{"formula": "MnFe5As3", "sg": "Amm2", "xc": "PBE", "maximum local moment m_max [μB]": 3.00, "magnetic polarization J [T]": 1.06, "absolute spin polarisation at the Fermi level [%]": 78, "min(E_non-FM) − E_FM [meV per magnetic atom]": 64}
{"formula": "TiRuO₄", "sg": "I4₁/a, no. 88", "xc": "r2SCAN+U", "maximum local moment m_max [μB]": 0.99, "magnetic polarization J [T]": 0.00, "min(E_non-FM) − E_FM [meV per magnetic atom]": -152}
{"formula": "MnFe₄O₈", "sg": "C2/m, no. 12", "xc": "r2SCAN+U", "maximum local moment m_max [μB]": 3.91, "magnetic polarization J [T]": 0.25, "min(E_non-FM) − E_FM [meV per magnetic atom]": -227}
{"formula": "CsScI₃", "sg": "P6₃/mmc, no. 194", "xc": "r2SCAN", "maximum local moment m_max [μB]": 0.46, "magnetic polarization J [T]": 0.00, "min(E_non-FM) − E_FM [meV per magnetic atom]": -33.3}
{"formula": "MnFeO3(OH)", "sg": "P21", "xc": "r2SCAN+U", "maximum local moment m_max [μB]": 3.90, "magnetic polarization J [T]": 0.00, "min(E_non-FM) − E_FM [meV per magnetic atom]": -59.6}
{"formula": "Cu₃MgCo₄O₁₂", "sg": "Im-3, no. 204", "xc": "r2SCAN", "maximum local moment m_max [μB]": 0.16, "magnetic polarization J [T]": 0.07, "absolute spin polarisation at the Fermi level [%]": 90, "min(E_non-FM) − E_FM [meV per magnetic atom]": 5}
{"formula": "U2CN", "sg": "R-3m", "xc": "r2SCAN", "maximum local moment m_max [μB]": 1.24, "magnetic polarization J [T]": 0.57, "absolute spin polarisation at the Fermi level [%]": 36, "min(E_non-FM) − E_FM [meV per magnetic atom]": 17}
{"formula": "EuBe₃Al₂O₇", "sg": "P1, no. 1", "xc": "r2SCAN", "maximum local moment m_max [μB]": 6.81, "magnetic polarization J [T]": 0.68, "min(E_non-FM) − E_FM [meV per magnetic atom]": 1}
{"formula": "Ca₂MnCoSi₂", "sg": "P4/nmm, no. 129", "xc": "r2SCAN", "maximum local moment m_max [μB]": 3.70, "magnetic polarization J [T]": 0.00, "absolute spin polarisation at the Fermi level [%]": 0.0, "min(E_non-FM) − E_FM [meV per magnetic atom]": -147.5}
{"formula": "Al₃MoO₆", "sg": "R-3, no. 148", "xc": "HSE06", "maximum local moment m_max [μB]": 1.24, "magnetic polarization J [T]": 0.00}
{"formula": "Sc₂Mo₃Sn₄", "sg": "Immm, no. 71", "xc": "r2SCAN", "maximum local moment m_max [μB]": 0.11, "magnetic polarization J [T]": 0.01, "absolute spin polarisation at the Fermi level [%]": 0.0}
{"formula": "Ca2MnAs2", "sg": "Ibam", "xc": "PBE", "maximum local moment m_max [μB]": 3.41, "magnetic polarization J [T]": 0.00, "min(E_non-FM) − E_FM [meV per magnetic atom]": -429}
{"formula": "trogtalite (cobalt diselenide)", "xc": "r2SCAN", "maximum local moment m_max [μB]": 1.11, "magnetic polarization J [T]": 0.23, "absolute spin polarisation at the Fermi level [%]": 99, "min(E_non-FM) − E_FM [meV per magnetic atom]": 54}
{"formula": "gadolinium fluorosulfide", "sg": "P4/nmm, no. 129", "xc": "r2SCAN", "maximum local moment m_max [μB]": 6.92, "magnetic polarization J [T]": 0.00, "min(E_non-FM) − E_FM [meV per magnetic atom]": -1}
{"formula": "perovskite LiEuH₃", "xc": "r2SCAN", "maximum local moment m_max [μB]": 6.76, "magnetic polarization J [T]": 1.58, "absolute spin polarisation at the Fermi level [%]": 100, "min(E_non-FM) − E_FM [meV per magnetic atom]": 26}
{"formula": "La₃GdO₄Cl₄", "sg": "P4mm, no. 99", "xc": "r2SCAN+D3", "maximum local moment m_max [μB]": 6.86, "magnetic polarization J [T]": 0.36, "min(E_non-FM) − E_FM [meV per magnetic atom]": 0.0}
{"formula": "Mn₉Se₈Br₂", "sg": "P2, no. 3", "xc": "r2SCAN+rVV10", "maximum local moment m_max [μB]": 4.24, "magnetic polarization J [T]": 0.00, "min(E_non-FM) − E_FM [meV per magnetic atom]": -134}
{"formula": "MgFeO3", "sg": "R3", "xc": "r2SCAN", "maximum local moment m_max [μB]": 3.57, "magnetic polarization J [T]": 0.00, "min(E_non-FM) − E_FM [meV per magnetic atom]": -59}
{"formula": "CsFeTiO₄", "sg": "C2, no. 5", "xc": "r2SCAN+U", "maximum local moment m_max [μB]": 3.70, "magnetic polarization J [T]": 0.00, "min(E_non-FM) − E_FM [meV per magnetic atom]": -119}
{"formula": "TlCrICl₂", "sg": "I4/m, no. 87", "xc": "PBE", "maximum local moment m_max [μB]": 2.92, "magnetic polarization J [T]": 0.00, "min(E_non-FM) − E_FM [meV per magnetic atom]": -283}
{"formula": "Ca4Hg3Fe2O10", "sg": "R-3m", "xc": "r2SCAN+U", "maximum local moment m_max [μB]": 3.70, "magnetic polarization J [T]": 0.00, "min(E_non-FM) − E_FM [meV per magnetic atom]": -102}
{"formula": "Cs2NiGeBr6", "sg": "P-3m1", "xc": "r2SCAN", "maximum local moment m_max [μB]": 1.56, "magnetic polarization J [T]": 0.00, "min(E_non-FM) − E_FM [meV per magnetic atom]": -3}
{"formula": "CuMn2F6", "sg": "C2/m", "xc": "r2SCAN+U", "maximum local moment m_max [μB]": 4.18, "magnetic polarization J [T]": 0.96, "min(E_non-FM) − E_FM [meV per magnetic atom]": -65}
{"formula": "Li₂MnF₄", "sg": "C2/c, no. 15", "xc": "r2SCAN+U+rVV10", "remark": "the magnetic order is undecided", "maximum local moment m_max [μB]": 4.21, "magnetic polarization J [T]": 0.78, "min(E_non-FM) − E_FM [meV per magnetic atom]": 0.0}
{"formula": "CaMn₂As₂", "sg": "I4/mmm, no. 139", "xc": "r2SCAN+rVV10", "maximum local moment m_max [μB]": 3.78, "magnetic polarization J [T]": 0.00, "min(E_non-FM) − E_FM [meV per magnetic atom]": -380}
{"formula": "BaCr₂Te₂", "sg": "I4/mmm, no. 139", "xc": "r2SCAN+rVV10", "maximum local moment m_max [μB]": 3.85, "magnetic polarization J [T]": 0.00, "min(E_non-FM) − E_FM [meV per magnetic atom]": -375}
{"formula": "LiMn(O2)(PO4)", "sg": "C2/m", "xc": "r2SCAN+U", "maximum local moment m_max [μB]": 3.13, "magnetic polarization J [T]": 0.37, "absolute spin polarisation at the Fermi level [%]": 100, "min(E_non-FM) − E_FM [meV per magnetic atom]": 6}
{"formula": "Eu2ZrNb2O10", "sg": "C2/c", "xc": "r2SCAN", "remark": "the magnetic order is undecided", "maximum local moment m_max [μB]": 5.96, "magnetic polarization J [T]": 0.75}
{"formula": "NiMn2F6", "sg": "P42/mnm", "xc": "r2SCAN+U", "maximum local moment m_max [μB]": 4.25, "magnetic polarization J [T]": 0.00, "min(E_non-FM) − E_FM [meV per magnetic atom]": -25}
{"formula": "EuSiF6", "sg": "R-3m", "xc": "r2SCAN", "remark": "the magnetic order is undecided", "maximum local moment m_max [μB]": 6.86, "magnetic polarization J [T]": 0.87, "min(E_non-FM) − E_FM [meV per magnetic atom]": 0.0}
{"formula": "NaFe₂As₂", "sg": "Pm, no. 6", "xc": "r2SCAN", "maximum local moment m_max [μB]": 2.85, "magnetic polarization J [T]": 0.00, "absolute spin polarisation at the Fermi level [%]": 0.0, "min(E_non-FM) − E_FM [meV per magnetic atom]": -291}
{"formula": "triiron tetraselenide", "sg": "P-42m, no. 111", "xc": "r2SCAN", "maximum local moment m_max [μB]": 3.31, "magnetic polarization J [T]": 0.00, "min(E_non-FM) − E_FM [meV per magnetic atom]": -459, "measured": "Fe3Se4 (monoclinic Cr3S4 type, C2/m): ordered moment 2.27 μB (powder, for Fe, 4.2 K, neutron diffraction); Fe3Se4 (monoclinic, NiAs type with ordered vacancies, C2/m): saturation magnetisation 0.101 T (single crystal, 90 K, torque)"}